Measurements on Sc (P63/mmc) at ambient pressure find a C12 of 44.8 GPa (single crystal, 300 K) and a C13 of 29.4 GPa (295 K, measured values compiled by Hearmon). Measurements on Sc (hexagonal, P63/mmc) at ambient pressure find a C33 of 107 GPa (single crystal, 298 K). Measurements on Sc (α, P63/mmc) at ambient pressure find a Young's modulus of 74.4 GPa (300 K). Measurements on Sc (α, close-packed hexagonal, P63/mmc) at ambient pressure find a shear modulus of 29.1 GPa (300 K). Measurements on Sc (α, hcp, P63/mmc) at ambient pressure find a C11 of 99.3 GPa (300 K). At the PET-OMAD-S (machine-learned potential) level, hcp Sc (No. 194) (at 6 GPa) shows a shear modulus (Hill average) of 30.86 GPa, a Young's modulus (Hill average) of 80.07 GPa, an elastic constant C11 of 106.5 GPa, an elastic constant C12 of 43.20 GPa, an elastic constant C13 of 45.91 GPa and an elastic constant C33 of 110.2 GPa.

Measurements on KI (Fm-3m) find a shear modulus of 6.2 GPa (cubic), a Young's modulus of 14 GPa, a C12 of 4.5 GPa (ultrasonic pulse technique), a C44 of 3.7 GPa (rocksalt) and a Poisson's ratio of 0.288 (rock salt, single crystal, 298 K, Hill average of single-crystal constants, ultrasonic pulse). According to PBEsol, potassium iodide (KI) (No. 225) has a shear modulus (Hill average) of 6.27 GPa, a Young's modulus (Hill average) of 16.15 GPa, an elastic constant C12 of 3.49 GPa, an elastic constant C44 of 3.44 GPa, a highest zone-centre vibration of the computed cell of 109.9 cm⁻¹ and a Poisson's ratio (Hill average) of 0.288.

According to PET-OMat-S (machine-learned potential), molybdenum tungsten silicide (MoWSi4) (No. 65) has a shear modulus (Hill average) of 159.5 GPa, a Young's modulus (Hill average) of 381.3 GPa, a highest zone-centre vibration of the computed cell of 427.6 cm⁻¹, a Poisson's ratio (Hill average) of 0.195, a longitudinal speed of sound in a polycrystal of 7.271 km/s and a transverse speed of sound in a polycrystal of 4.474 km/s.

According to PET-OMAD-S (machine-learned potential), TaTi3C4 (Pm-3m) has a shear modulus (Hill average) of 173.3 GPa, a Young's modulus (Hill average) of 425.1 GPa, a highest zone-centre vibration of the computed cell of 663.7 cm⁻¹, an energy of mixing from TaC and TiC in the Fm-3m structure of -64.21 meV/atom, a Poisson's ratio (Hill average) of 0.227 and a longitudinal speed of sound in a polycrystal of 8.025 km/s.

According to PET-OMAD-S (machine-learned potential), Al3AsSb2 (No. 156) has a shear modulus (Hill average) of 29.46 GPa, a Young's modulus (Hill average) of 74.82 GPa, an elastic constant C11 of 98.20 GPa, an elastic constant C12 of 33.98 GPa, an elastic constant C13 of 29.09 GPa and an elastic constant C33 of 107.3 GPa.

At the PET-MAD-S 1.6 (machine-learned potential) level, InAl2P2As (No. 156) shows a shear modulus (Hill average) of 36.79 GPa, a Young's modulus (Hill average) of 93.92 GPa, an elastic constant C11 of 123.0 GPa, an elastic constant C12 of 44.51 GPa, an elastic constant C13 of 38.08 GPa and an elastic constant C33 of 143.2 GPa.

According to PET-OMat-S (machine-learned potential), InGaO3 (P63/mmc) has a shear modulus (Hill average) of 72.64 GPa, a Young's modulus (Hill average) of 190.1 GPa, an elastic constant C11 of 256.0 GPa, an elastic constant C12 of 132.2 GPa, an elastic constant C13 of 116.8 GPa and an elastic constant C33 of 249.0 GPa.

At the PBEsol level, lead tin selenide (PbSnSe2) (No. 166) shows a shear modulus (Hill average) of 31.58 GPa, a Young's modulus (Hill average) of 79.45 GPa, an elastic constant C11 of 94.74 GPa, an elastic constant C12 of 26.45 GPa, an elastic constant C13 of 42.59 GPa and an elastic constant C33 of 79.71 GPa.

According to PBEsol, NaHF2 (No. 140) has a shear modulus (Hill average) of 20.51 GPa, a Young's modulus (Hill average) of 52.33 GPa, an elastic constant C11 of 79.42 GPa, an elastic constant C12 of 45.20 GPa and an elastic constant C13 of 11.02 GPa.

At the PET-OMAD-S (machine-learned potential) level, zinc cadmium telluride (ZnCd3Te4) (No. 215) shows a shear modulus (Hill average) of 16.09 GPa, a Young's modulus (Hill average) of 42.83 GPa, a highest zone-centre vibration of the computed cell of 168.3 cm⁻¹, an energy of mixing from CdTe and ZnTe in the F-43m structure of 6.550 meV/atom, a Poisson's ratio (Hill average) of 0.331 and a longitudinal speed of sound in a polycrystal of 3.310 km/s.

As measured, LiCl (Fm-3m) has a shear modulus of 19.23 GPa (NaCl structure, polycrystal, 298 K, Voigt-Reuss-Hill average of single-crystal constants, from single-crystal elastic constants), a Young's modulus of 47.97 GPa (NaCl structure, polycrystal, 298 K, Voigt-Reuss-Hill average of single-crystal constants, from single-crystal elastic constants), a C11 of 49.3 GPa (cubic, 298 K), a C12 of 22.7 GPa (NaCl structure, single crystal, 4.2 K, adiabatic) and a C44 of 24.6 GPa (rock-salt, single crystal, 298 K). According to PBEsol, rock salt LiCl has a shear modulus (Hill average) of 23.91 GPa, a Young's modulus (Hill average) of 58.54 GPa, an elastic constant C11 of 64.32 GPa, an elastic constant C12 of 20.92 GPa and an elastic constant C44 of 25.50 GPa.

Experiment gives PbS (Fm-3m) a shear modulus of 32.6 GPa (galena, isotropic mean value for mineral), a Young's modulus of 68.95 GPa (polycrystal, PECS sintered, resonant ultrasound spectroscopy), a C11 of 127 GPa (galena, single crystal, 298 K), a C12 of 29.8 GPa (galena, single crystal, 298 K) and a C44 of 25 GPa (galena, single crystal, 298 K). According to PBEsol, galena (PbS) (started as Pmmn) has a shear modulus (Hill average) of 33.18 GPa, a Young's modulus (Hill average) of 84.10 GPa, an elastic constant C11 of 149.2 GPa, an elastic constant C12 of 15.90 GPa, an elastic constant C44 of 19.95 GPa and an energy relative to the rocksalt structure of -0.83 meV/atom.

According to PBEsol, zinc blende BeSe (at 12 GPa) has a shear modulus (Hill average) of 61.08 GPa, a Young's modulus (Hill average) of 157.4 GPa, an elastic constant C11 of 178.9 GPa, an elastic constant C12 of 96.63 GPa and an elastic constant C44 of 79.58 GPa.

According to MACE-MPA-0 (machine-learned potential), Mg2Sn2S3Se (No. 6) has a shear modulus (Hill average) of 28.13 GPa and a Young's modulus (Hill average) of 72.62 GPa.

At the optB88-vdW level, vacancy-ordered double perovskite Cs2PtI6 shows a shear modulus (Hill average) of 7.14 GPa, a Young's modulus (Hill average) of 18.31 GPa, an elastic constant C11 of 19.96 GPa, an elastic constant C12 of 10.99 GPa and an elastic constant C44 of 9.76 GPa.

In the lab, ZnSe (F-43m) at ambient pressure shows a shear modulus of 29.1 GPa, a Young's modulus of 70.3 GPa (polycrystal, CVD) and a C11 of 85.9 GPa (295 K, ultrasonic pulse echo). In the lab, ZnSe (zinc blende, F-43m) at ambient pressure shows a C12 of 52.4 GPa and a C44 of 39.84 GPa. At the PBEsol level, zinc blende ZnSe (at 1 GPa) shows a shear modulus (Hill average) of 28.70 GPa, a Young's modulus (Hill average) of 75.80 GPa, an elastic constant C11 of 93.88 GPa, an elastic constant C12 of 58.78 GPa and an elastic constant C44 of 39.90 GPa.

According to SevenNet-l3i5 (machine-learned potential), In3Ga2P2As3 (No. 160) has a shear modulus (Hill average) of 28.87 GPa, a Young's modulus (Hill average) of 73.99 GPa, an elastic constant C11 of 98.63 GPa, an elastic constant C12 of 36.29 GPa, an elastic constant C13 of 33.45 GPa and an elastic constant C33 of 104.4 GPa.

At the PBEsol level, the Ir-Rh-Al compound IrRhAl2 (No. 123) shows a shear modulus (Hill average) of 103.5 GPa, a Young's modulus (Hill average) of 270.0 GPa, a highest zone-centre vibration of the computed cell of 350.3 cm⁻¹, an energy of mixing from IrAl and RhAl in the Pm-3m structure of -3.084 meV/atom, a Poisson's ratio (Hill average) of 0.304 and a longitudinal speed of sound in a polycrystal of 5.797 km/s.

At the PET-MAD-S 1.6 (machine-learned potential) level, Sn3CGe2 (No. 8) shows a shear modulus (Hill average) of 33.51 GPa and a Young's modulus (Hill average) of 85.84 GPa.

At the MACE-MPA-0 (machine-learned potential) level, CsCa4AsO3 (P-6m2) shows a shear modulus (Hill average) of 15.10 GPa, a Young's modulus (Hill average) of 39.66 GPa, an elastic constant C11 of 84.87 GPa, an elastic constant C12 of 50.85 GPa, an elastic constant C13 of 14.85 GPa and an elastic constant C33 of 35.86 GPa.

According to PBEsol, sodium tantalum nitride (NaTaN2) (No. 166) (-0.8% biaxial strain in the (11-20) plane) has a shear modulus (Hill average) of 106.9 GPa, a Young's modulus (Hill average) of 259.9 GPa, an energy relative to the unstrained cell of 1.737 meV/atom, a mean in-plane stress, positive in tension of -2.805 GPa and a Poisson's ratio (Hill average) of 0.215.

According to PET-OMAD-S (machine-learned potential), A15 Nb3Sb has a shear modulus (Hill average) of 82.95 GPa, a Young's modulus (Hill average) of 213.3 GPa, an elastic constant C11 of 301.2 GPa, an elastic constant C12 of 98.17 GPa, an elastic constant C44 of 72.45 GPa and a highest zone-centre vibration of the computed cell of 232.9 cm⁻¹.

At the PET-OMAD-S (machine-learned potential) level, the Li-In compound Li3In2 (No. 166) shows a shear modulus (Hill average) of 21.41 GPa, a Young's modulus (Hill average) of 52.76 GPa, an elastic constant C11 of 77.71 GPa, an elastic constant C12 of 18.49 GPa, an elastic constant C13 of 5.98 GPa and an elastic constant C33 of 79.39 GPa.

In experiments on C (diamond, Fd-3m), the shear modulus is 540 GPa (298 K, polycrystalline average) and the Young's modulus is 1000 GPa (298 K). According to PET-OMAD-S (machine-learned potential), 4H diamond (C) (No. 194) has a shear modulus (Hill average) of 483.7 GPa, a Young's modulus (Hill average) of 1053 GPa, an elastic constant C11 of 1102 GPa, an elastic constant C12 of 128.0 GPa, an elastic constant C13 of 42.03 GPa and an elastic constant C33 of 1212 GPa.

At the PBEsol level, cubic antiperovskite Sr3NBi shows a shear modulus (Hill average) of 39.88 GPa, a Young's modulus (Hill average) of 93.62 GPa, an elastic constant C11 of 104.1 GPa, an elastic constant C12 of 19.67 GPa, an elastic constant C44 of 38.40 GPa and a highest zone-centre vibration of the computed cell of 378.2 cm⁻¹.

Measurements on LiBr (Fm-3m) find a shear modulus of 15.06 GPa (rock salt, 295 K, Hill average of single-crystal elastic constants, ultrasonic pulse), a Young's modulus of 37.67 GPa (NaCl structure, polycrystal, 298 K, Voigt-Reuss-Hill average of single-crystal constants, from single-crystal elastic constants), a C11 of 39.37 GPa (NaCl structure, single crystal, 298 K, adiabatic, ultrasonic), a C12 of 18.7 GPa (300 K) and a C44 of 19.1 GPa (rock salt, single crystal). According to PBE, rock salt LiBr has a shear modulus (Hill average) of 16.23 GPa, a Young's modulus (Hill average) of 40.27 GPa, an elastic constant C11 of 42.63 GPa, an elastic constant C12 of 17.43 GPa and an elastic constant C44 of 19.24 GPa.

According to PBEsol, cubic K2SiF6 (Fm-3m) has a shear modulus (Hill average) of 10.93 GPa, a Young's modulus (Hill average) of 28.27 GPa, an elastic constant C11 of 36.17 GPa, an elastic constant C12 of 16.05 GPa and an elastic constant C44 of 11.55 GPa.

At the PET-OMAD-S (machine-learned potential) level, ZrTaC2 (P4/mmm) shows a shear modulus (Hill average) of 161.5 GPa, a Young's modulus (Hill average) of 401.8 GPa, an elastic constant C11 of 459.4 GPa, an elastic constant C12 of 220.3 GPa, an elastic constant C13 of 97.61 GPa and an elastic constant C33 of 604.1 GPa.

According to SevenNet-0 (machine-learned potential), hafnium tantalum vanadium carbide (HfTaVC2) (No. 160) has a shear modulus (Hill average) of 68.97 GPa, a Young's modulus (Hill average) of 188.7 GPa, an elastic constant C11 of 349.5 GPa, an elastic constant C12 of 166.3 GPa, an elastic constant C13 of 197.6 GPa and an elastic constant C33 of 316.8 GPa.

According to AM05, indium gallium aluminum antimonide (InGaAlSb3) (No. 156) (remark: doubtful) has a shear modulus (Hill average) of 25.35 GPa, a Young's modulus (Hill average) of 64.46 GPa, an elastic constant C11 of 83.22 GPa, an elastic constant C12 of 33.12 GPa, an elastic constant C13 of 24.21 GPa and an elastic constant C33 of 93.27 GPa.

Experimentally, InN (P63mc) has a Debye temperature of 660 K (298 K). At the PBEsol level, indium nitride (InN) (No. 36) shows a shear modulus (Hill average) of 54.18 GPa, a Young's modulus (Hill average) of 143.4 GPa, a Poisson's ratio (Hill average) of 0.323, a longitudinal speed of sound in a polycrystal of 5.482 km/s, a transverse speed of sound in a polycrystal of 2.802 km/s and an elastic Debye temperature of 374.8 K.

According to PET-OMat-S (machine-learned potential), the Y-Sc-Pt-Bi compound Y3ScPt4Bi4 (No. 215) has a shear modulus (Hill average) of 41.84 GPa, a Young's modulus (Hill average) of 108.7 GPa, a highest zone-centre vibration of the computed cell of 197.6 cm⁻¹, an energy of mixing from YPtBi and ScPtBi in the F-43m structure of 4.572 meV/atom, a Poisson's ratio (Hill average) of 0.299 and a longitudinal speed of sound in a polycrystal of 3.701 km/s.